Calculated properties

## SrSn2Te3 [P-3m1]
DFT (PBEsol) results
remark: doubtful
static dielectric constant: 67

## SrVO3 [I4/mcm]
r2SCAN+U results
net magnetic moment μ: 0.0 μB/atom

## WFe5Ir6 [Immm]
DFT (r2SCAN) results
atomic volume: 14 Å^3/atom

## half-Heusler MgCuSb [F-43m]
DFT (r2SCAN) results
atomic volume: 20 Å^3/atom
lab value: volume = 19.55 Å³/atom (diffraction)

## TiCuSi2 [P4/nmm]
DFT (r2SCAN) results
C11: 255 GPa
C12: 114 GPa
C13: 82.8 GPa
C33: 209 GPa
C44: 120 GPa
C66: 125 GPa

## Mg2HfO4(010) [C2/m], 8.2 Å film
DFT-LDA results
calculated band gap: 1.6 eV

## NaTl3Mn2Br9 [P-3m1]
hybrid DFT (HSE06) results
largest sphere-integrated Mn moment magnitude: 4.29 μ_B

## Sr24AlSb8O3(BO3)7 [P-6m2]
r2SCANh results
atomic volume: 21 Å^3/atom